First-principles data

Crystal  Symmetry  Theory  Cv(50 K) [J/(mol K)]  Cv(100 K) [J/(mol K)]  Cv(200 K) [J/(mol K)]  Cv(298 K) [J/(mol K)]  Cv(600 K) [J/(mol K)]  Cv(1000 K) [J/(mol K)]  measured
MgPdPt2O6  No. 65  r2SCAN  21  65  135  179  227  241  -
FeNi8  No. 139  r2SCAN  27.9  109.8  183.6  204.3  219.6  222.3  -
Na4CdP2  R-3m  r2SCAN+rVV10  56.7  114.1  153.3  164.5  172.2  173.6  -
CoGe2 (cobalt digermanide)  No. 140  r2SCAN  19.5  47.4  66.0  70.5  73.8  74.4  -
AlTaO4 (aluminium tantalate)  No. 12  r2SCAN  10.2  34.8  78.6  104.4  134.4  143.4  heat capacity = 97.08 J/(mol K) (polycrystal, 273 K, DSC)
BaPtH4  No. 71  r2SCAN  34.2  46.8  62.4  77.4  108.6  128.4  -
CdAs2  Pna21  r2SCAN+rVV10  28.2  50.7  66.6  70.8  73.8  74.4  -
P2S7  No. 14  r2SCAN+rVV10  52.2  100.8  158.4  186.3  213.3  220.5  -